[SOGGA] WRuNi2 [I4/mmm]: average volume per atom = 12 Å³/atom
[MACE-MPA-0 (machine-learned potential)] Ge6Se5Te [C2/m]: average volume per atom = 24 Å³/atom
[r2SCAN meta-GGA] PdW23N48 [C222]: average volume per atom = 21 Å³/atom
[PET-MAD-S 1.6 (machine-learned potential)] RhAl2 [Fm-3m]: average volume per atom = 17 Å³/atom
[r2SCAN meta-GGA] Ni (nickel) [Pm-3n]: average volume per atom = 11 Å³/atom [observed: Ni (Fm-3m): volume = 10.94 Å³/atom (diffraction)]
[r2SCAN+rVV10] Ag2TeSe [Cm]: average volume per atom = 26 Å³/atom
[r2SCAN meta-GGA] ZrWTa2C4 [P-1]: average volume per atom = 11 Å³/atom
[DFT (PBEsol)] Ca4Ag2ZnGa [R-3m]: average volume per atom = 24 Å³/atom
[r2SCAN+U] Cu2NiF9 [C2]: average volume per atom = 13 Å³/atom
[revPBE] alpha-iron tetraphosphide: average volume per atom = 15 Å³/atom [observed: FeP4 (C2221): volume = 14.13 Å³/atom (diffraction)]
[PET-OMat-S (machine-learned potential)] CdHgZn2S3Se [Cm]: average volume per atom = 24 Å³/atom
[MACE-MPA-0 (machine-learned potential)] Rb2KCu3AsP [R3m]: average volume per atom = 27 Å³/atom
[r2SCAN meta-GGA] Ag4TeSe [Amm2]: average volume per atom = 23 Å³/atom
[r2SCAN+rVV10] MgCuSn [P-6m2]: average volume per atom = 19 Å³/atom [observed: MgCuSn (F-43m): volume = 20.09 Å³/atom (diffraction)]
[r2SCAN meta-GGA] TiCo2 [P63/mmc]: average volume per atom = 12 Å³/atom [observed: TiCo2 (Fd-3m): volume = 12.55 Å³/atom (diffraction)]
[r2SCAN meta-GGA] Mg16PtAl12 [Cm]: average volume per atom = 19 Å³/atom
[HSE06 hybrid DFT] Li3SbSe2S2 [Fmm2]: average volume per atom = 23 Å³/atom
[r2SCAN meta-GGA] Mg4RhCu3 [P4/mmm]: average volume per atom = 15 Å³/atom
[r2SCAN meta-GGA] NaNiPuSe3 [Cmcm]: average volume per atom = 24 Å³/atom
[HSE06 hybrid DFT] Sr3PbO4 [Amm2]: average volume per atom = 17 Å³/atom
[HSE06 hybrid DFT] TiNb2Al [P42/mmc]: average volume per atom = 17 Å³/atom
[optPBE-vdW] HgCPN [P21/m]: average volume per atom = 22 Å³/atom
[r2SCAN meta-GGA] FeRhPd2 [P4mm]: average volume per atom = 14 Å³/atom
[r2SCAN meta-GGA] MgZrIn [P63/mmc]: average volume per atom = 22 Å³/atom
[r2SCAN meta-GGA] Sc2SnTe4 [C2/m]: average volume per atom = 32 Å³/atom
[r2SCAN meta-GGA] Ba2RhAg2 [C2/m]: average volume per atom = 29 Å³/atom
[r2SCAN+U] Tl2NiVF6 [Fm-3m]: average volume per atom = 14 Å³/atom
[r2SCAN+rVV10] Rb2PbNp2Se6 [C2/m]: average volume per atom = 34 Å³/atom
[r2SCAN meta-GGA] Ti4CuAgAl6 [C2/m]: average volume per atom = 16 Å³/atom
[HSE06 hybrid DFT] CdFe2O4 (cadmium ferrite) [Imma]: average volume per atom = 12 Å³/atom
[r2SCAN meta-GGA] MgCd2Se3 [Imm2]: average volume per atom = 28 Å³/atom
[PET-MAD-S 1.6 (machine-learned potential)] Tl2H2I3Br [Fmm2], +0.5% biaxial strain parallel to (001): average volume per atom = 33 Å³/atom